According to r²SCAN, HfNF (C222₁, #20) has an energy given off on taking up solid Cu of 0.00 eV per Cu atom and a mass that the first step takes up as Cu of 0.0 %.
At the vdW-DF3-opt2 level, Sr₂Ca₂Ru₄Si₃Ge (I4mm, #107) shows a volume of 21.1 Å³/atom.
According to SCAN+rVV10, Rh₃Sn₄ (C2/m, #12) has a density of states within about 0.2 eV of the Fermi level of 0.453 states/eV per atom.
At the r²SCAN level, LaZn₃P₃ (Pnma, #62) shows an electrons per atom (filled shells, La 5d) of 2.0, an electrons per atom (filled shells, La 4f) of 0.2, a band centre from the valence band top (filled shells, La 4f) of -1.78 eV, an electrons per atom (filled shells, Zn 3d) of 10, a band centre from the valence band top (filled shells, Zn 3d) of -7.34 eV and an electrons per atom (filled shells, P 3p) of 4.4.
According to r2SCAN+rVV10, the C15 MgCu₂(110)/cubic In₂O₃(110) interface (remark: this method failed a lab check: work of separation) has a work of separation of 2.31 J/m².
At the HSE06@PBE level, Cs₂HI (P4/mbm, #127) (biaxially strained by +1% in the (001) plane) shows a theoretical smallest direct gap of 3.929 eV.
According to r2SCAN+U, NiSn(PO₄)₂ (P2₁/m, #11) has an electron mass (along b) of 0.44 m_e, an electron mass (at 10° from c) of 0.66 m_e and an electron mass (at 10° from the normal to the bc plane) of 0.86 m_e.
At the r²SCAN level, PdAu₂Zn₃ (P4/mmm, #123) shows a field gradient Vzz (Pd) of 2.28 ×10²¹ V/m², a field gradient's asymmetry (Pd) of 0.00, a quadrupole coupling size (Pd) of 36.4 MHz and a highest NQR line (Pd) of 10.9 MHz.
According to r²SCAN, NaSr₃RuO₆ (R3̄c, #167) has a hole mass (in the ab plane) of 5.7 m_e and a hole mass (along c) of 12 m_e.
According to r²SCAN, the (101) surface of Ti4TaC4 (I4/m) (ending in Ti over C and Ti) has a work function of 3.22 eV.
At the r²SCAN level, KBrF4 (I4/mcm) shows an electron density of states mass of 1.4 m_e, an effective density of conduction states at 300 K of 4.1e+19 per cm³, a distance to the next conduction band of 0.35 eV, a hole density of states mass of 48 m_e, an effective density of valence states at 300 K of 8.4e+21 per cm³ and a distance to the next valence band of 0.00 eV.
At the r2SCAN+rVV10 level, CsCaIrCl₆ (P312, #149) shows an energy above hull of 65 meV/atom, a cohesive energy of 3.82 eV/atom, a density of 3.33 g/cm³ and a formation energy with spin-orbit coupling of -1.779 eV/atom.
At the HSE03 level, PbCd₅Se₆ (C2/m, #12) shows a mean electron effective mass of 0.22 m_e.
At the HSE06, corrected for spin-orbit coupling level, BiSeI (Pnma) (remark: it relaxed far from the starting structure) shows a theoretical band gap of 1.29 eV. Experimentally, BiSeI (Pnma) has a band gap of 1.31 eV (single crystal, optical measurement).
At the r2SCAN+rVV10 level, RbNbSe₃ (Cmc2₁, #36) shows an interband ε2 (0.5 eV) of 0.63, an interband ε2 (0.75 eV) of 0.85, an interband ε2 (1 eV) of 5.7, an interband ε2 (1.25 eV) of 7.5, an interband ε2 (1.5 eV) of 4.6 and an interband ε2 (2 eV) of 10.
According to r²SCAN, Rb2CeNpO6 (Fm-3m) has an energy above hull of 45 meV/atom, a cohesive energy of 5.65 eV/atom, a density of 6.57 g/cm³ and a formation energy with spin-orbit coupling of -2.996 eV/atom.
According to r2SCAN with HSE06 band edges, the interface between LaSi and Si(110), with segregated Bi (remark: this method failed its lab check) has an electron barrier of 0.39 eV and a hole barrier of 0.72 eV.
At the r2SCAN with HSE06 band edges level, an indium self-interstitial (Inᵢ) in In₆MoO₁₂ (R3̄, #148) (remark: further charges may be stable) shows a transition level above valence band (+3/+2) of 2.68 eV and a transition level below conduction band (+3/+2) of 0.98 eV.
According to PBEsol+DMFT at 600 K with a fixed double counting, CaMn4Al8 (I4/mmm) has a magnetic ions' share of the states at the poorer edge of the gap by DMFT, taken as 0 if there is no gap or a wide band sets it of 0.00 % and a mean lasting moment of the Mn atoms by DMFT of 2.21 μB.
According to r²SCAN, Hf₂RhSi₂ (P4/mbm, #127) has a plasma frequency of 2.35 eV, a rms Fermi velocity of 2.68 ×10⁵ m/s, a resistivity times mean free path of 27.8 ×10⁻¹⁶ Ω m², a lowest plasma frequency of 1.61 eV, a highest plasma frequency of 3.38 eV and a resistivity times mean free path along best axis of 14.9 ×10⁻¹⁶ Ω m².
According to HSE06, a cerium atom occupying a magnesium lattice site (CeMg) in magnesium cyanamide (R3̄m, #166) has a transition level above valence band (+2/+1) of 0.32 eV and a transition level below conduction band (+2/+1) of 4.76 eV.
At the GGA-PBEsol level, Mg3Zn2S3Se2 (R3m) shows a lowest optical phonon at the zone centre (negative if imaginary) of 32.18 cm⁻¹, a mean electronic relative permittivity of 5.271 and a long-wavelength refractive index (mean over directions) of 2.296.
According to r²SCAN, the (101) facet of MnNi₄ (I4/m, #87) (top layer Ni, then Ni and Ni) has a work function of 4.39 eV.
At the r2SCAN+U and HSE06 level, Cu₂CoF₆ (C2/m, #12) shows a highest polar longitudinal frequency of 691 cm-1.
According to r²SCAN, ZrCu₄Al (P6/mmm, #191) has a wavelength (dip in reflectance) of 510 nm and a reflectance (dip in reflectance) of 42 %.
According to HSE06, YAg₂Al₂ (P4/nmm, #129) (remark: doubtful: it includes the strain energy of another functional's geometry) has a formation energy of -0.35 eV/atom.
At the r2SCAN+rVV10 level, Y₆C₂Bi₃ (I4/mmm, #139) shows an absorption of a small sphere in water (400 to 700 nm) of 10 μm²/μm³ and an absorption of a small sphere in water (700 to 1350 nm) of 5.6 μm²/μm³.
According to BEEF-vdW, ScZnGa (P-62m) has a density of states within about 0.2 eV of the Fermi level of 0.695 states/eV per atom.
At the r²SCAN level, DyAl₂Si₂ (P3̄m1, #164) shows an interband ε2 (0.5 eV) of 8.1, an interband ε2 (0.75 eV) of 12, an interband ε2 (1 eV) of 19, an interband ε2 (1.25 eV) of 18, an interband ε2 (1.5 eV) of 16 and an interband ε2 (2 eV) of 15.
According to r²SCAN, Pd5AlTe (P4/mmm) has a mean Bader basin volume (Pd) of 17.6 Å³, a mean Bader basin volume (Al) of 7.3 Å³ and a mean Bader basin volume (Te) of 21.6 Å³.
At the HSE06+SOC level, MoAl₃ (C2/m, #12) shows a undoped conductivity over relaxation time (third, 300 K) of 0.13 ×10¹⁸ per Ω m s, a undoped conductivity over relaxation time (third, 600 K) of 0.79 ×10¹⁸ per Ω m s and a undoped conductivity over relaxation time (third, 900 K) of 2.0 ×10¹⁸ per Ω m s.
At the r²SCAN level, Hf₃SiO₈ (P4̄3m, #215) shows a mean phonon frequency (Hf) of 164 cm-1, a mean phonon frequency (Si) of 533 cm-1 and a mean phonon frequency (O) of 502 cm-1.